With r2SCAN+rVV10 shifted to the HSE06 gap, we obtain for C2H2Cu3I2N3 (space group No. 13) an onset of direct absorption at 1 per μm of 3.69 eV, a calculated onset above band gap of 0.06 eV, an onset of direct absorption at 10 per μm of 4.43 eV, a direct absorption at 589 nm of 0.00 per μm and an efficiency of an ideal solar cell 0.5 μm thick by direct absorption of 0.6 %.
Calculations on LiB (space group P63/mmc) with r²SCAN yield a states at the Fermi level per eV per atom of its element (B 2p) of 0.31.
With a learned potential, we obtain for a-Si0.38Sr0.31Mg0.22La0.09OxNy (N/(N+O) = 0.07) a density of 3.756 g/cm³, a number density of 69.382 atoms/nm³ and a mean coordination of the cations of 5.361.
With PBEsol, we obtain for Al8NP7 (space group No. 115) (external pressure of 6 GPa) a lowest optical phonon at the zone centre (negative if imaginary) of 107.4 cm⁻¹, a mean lattice thermal conductivity at 300 K of 36.54 W/(m K), a lattice thermal conductivity across the c axis at 300 K of 37.84 W/(m K), a lattice thermal conductivity along the c axis at 300 K of 33.93 W/(m K) and a mean lattice thermal conductivity at 300 K with a single isotope of each element of 36.54 W/(m K).
Calculations on C4H12Cl4S2Sn (space group No. 14) with r2SCAN+rVV10 yield a mean Bader charge (Sn) of 1.98 e, a mean Bader charge (C) of -0.16 e, a mean Bader charge (H) of 0.09 e, a mean Bader charge (S) of 0.00 e and a mean Bader charge (Cl) of -0.62 e.
Calculations on a (001) slab of NiGe (space group No. 129) (film thickness 19.2 Å) with PBEsol (remark: doubtful) yield a density of states within about 0.2 eV of the Fermi level of 0.476 states/eV per atom.
With r2SCAN+U, we obtain for CeMo2SbO9 (space group No. 15) a mean Bader basin volume (Ce) of 17.3 Å³, a mean Bader basin volume (Mo) of 11.1 Å³, a mean Bader basin volume (Sb) of 23.2 Å³ and a mean Bader basin volume (O) of 17.0 Å³.
Calculations on a (100) slab of pyrite-type CdS2 with r2SCAN+rVV10 yield a surface ionization energy of 5.23 eV.
With SevenNet-l3i5 (machine-learned potential), we obtain for YHfNi4Ga2 (space group No. 187) a lowest optical phonon at the zone centre (negative if imaginary) of 80.85 cm⁻¹.
With r2SCAN+DMFT at 600 K with U = 5.9 eV and a fixed double counting, we obtain for MnCuAl2 (space group No. 139) (u: 5.9, double counting: fixed, bands: r2scan, kelvin: 600) a magnetic ions' share of the states at the poorer edge of the gap by DMFT, taken as 0 if there is no gap or a wide band sets it of 0.00 %.
Calculations on the 121Sb Mössbauer spectrum of CaSb2 (space group P21/m) with r2SCAN+rVV10 yield a mean isomer shift against InSb of -1.25 mm/s.
With BLYP, we obtain for MgNiO2 (space group No. 123) a density of states within about 0.2 eV of the Fermi level of 0.389 states/eV per atom, a mean Fermi velocity of 2.612 10⁵ m/s, a spin polarisation near the Fermi level of -18.19 % and a largest spin moment on one atom of 1.403 μB.
With r²SCAN, we obtain for Ir3Te2Se6 (space group No. 148) (remark: metallic, and in good metals electrons carry most of the heat) a bulk over shear modulus of 1.50, a longitudinal sound speed of 4.21 km/s, a transverse sound speed of 2.50 km/s, a mean sound speed of 2.77 km/s, a Debye temperature of 296 K and a minimum lattice thermal conductivity of 0.66 W/(m K).
Calculations on MnPd2Au (space group No. 123) with r²SCAN yield a resistivity times mean free path along worst axis of 13.5 ×10⁻¹⁶ Ω m² and a spin polarisation of current of 40 %.
With r²SCAN, we obtain for He in an interstitial position in Sc3SiC (space group No. 63) a change of the cell's net moment with one He atom added of -1.18 μB.
With LDA, we obtain for PuP (space group No. 225) a volume of 21.0 Å³/atom. In experiments on it, the volume is 22.71 Å³/atom (diffraction).